{"compound": "Ca2Tl5Bi", "space_group": "I4/mmm", "method": "DFT-r2SCAN", "solar absorptance of a flat surface [%]": 21, "−ε1/ε2 at 532 nm": 1.49, "optical reflectance for 532 nm light [%]": 76, "T_vis (daylight, 10 nm thick film) [%]": 30, "polarization contrast in reflectance at 532 nm [points]": 2, "Ep,mid/Ep,max of the three principal plasma energies": 1}
{"compound": "Zr5MoSb2", "space_group": "I4/mcm", "method": "PBEsol, from the Fermi surface", "⟨ħω_p⟩ [eV]": 2.64}
{"compound": "BaHgSbF", "space_group": "P4/nmm", "method": "r2SCAN+rVV10", "calculated band gap Eg [eV]": 0.0}
{"compound": "Fe2Ge3As3", "space_group": "C2", "method": "DFT-r2SCAN", "largest atom-resolved magnetic moment [μB]": 2.93, "magnetisation μ0M [T]": 0.00, "energetic preference for ferromagnetism over the lowest-lying alternative ordering [meV per magnetic atom]": -118}
{"compound": "In2PBr", "system": "2D form", "method": "HSE06@PBE", "valence band maximum below the vacuum level [eV]": 5.8}
{"compound": "HgZn3Se4", "space_group": "P-43m", "method": "DFT-r2SCAN", "E_form [eV atom⁻¹]": -0.7}
{"compound": "BaAgSn3", "space_group": "I4mm", "method": "PBEsol with the coupling to phonons", "electronic specific heat coefficient γ [mJ/(mol K²)]": 4.15}
{"compound": "HfWN", "space_group": "P3m1", "method": "SevenNet-0 (machine-learned potential)", "elastic constant C44 [GPa]": 75.67, "Poisson's ratio (Voigt–Reuss–Hill average)": 0.363, "polycrystalline longitudinal sound velocity [km/s]": 4.817, "isotropic aggregate VS [km/s]": 2.231, "Debye temperature (elastic) [K]": 312.9}
{"compound": "Zn2VN3", "space_group": "Cmc21", "method": "DFT-r2SCAN", "calculated direct gap Eg^dir [eV]": 1.63, "experiment": "Zn2VN3 (alloy, P63mc): band gap 2.15 eV (film, optical transmittance edge)"}
{"compound": "SrTlIn", "space_group": "P63mc", "method": "PET-OMAD, Reuss's bound at 300 K (on a structure that the potential relaxed and DFT didn't)", "bulk modulus in the Reuss approximation at 300 K computed with a machine-learned force field [GPa]": 28}
{"compound": "NdPd2O4", "space_group": "I41/a", "method": "DFT-PBE", "remark": "4f moments left out", "magnetisation μ0M [T]": 0.03, "spin polarization ratio at the Fermi energy (absolute value) [%]": 15, "energetic preference for ferromagnetism over the lowest-lying alternative ordering [meV per magnetic atom]": 1}
{"compound": "VOCl2 (vanadium(IV) oxychloride)", "space_group": "Imm2", "method": "a test of r2SCAN's magnetic order (no splitting calculated)", "mean altermagnetic spin-splitting energy calculated with the HSE06 hybrid functional [eV]": 0.000}
{"compound": "RaHgO2", "space_group": "R-3m", "method": "r2SCAN+rVV10", "calculated band gap Eg [eV]": 2.5}
{"compound": "MoSCl3", "space_group": "C2/c", "method": "DFT-PBE", "density [g/cc]": 2.72, "E_compound − E_competing phases [meV atom⁻¹]": 15, "E_coh [eV atom⁻¹]": 3.56}
{"compound": "ZrTa2C3", "space_group": "Immm", "method": "DFT-PBEsol", "a-axis lattice constant [Å]": 3.185, "lattice constant b [Å]": 4.515, "c lattice constant [Å]": 9.573, "density [g/cc]": 11.80, "average distance from each atom to its closest neighbor [Å]": 2.233}
{"compound": "Na (elemental sodium)", "space_group": "Im-3m", "method": "DFT-PBEsol", "density of states within about 0.2 eV of the Fermi energy [states/eV per atom]": 0.460, "average vF [10⁵ m/s]": 10.64, "shear modulus (VRH average) [GPa]": 2.80, "E_VRH [GPa]": 7.51, "elastic constant C11 [GPa]": 8.76, "elastic constant C12 [GPa]": 7.33, "experiment": "shear modulus 2.53 GPa (bcc, 298 K), Young's modulus 6.8 GPa (bcc), C11 7.39 GPa (bcc, single crystal), C12 6.25 GPa (single crystal, 298 K)"}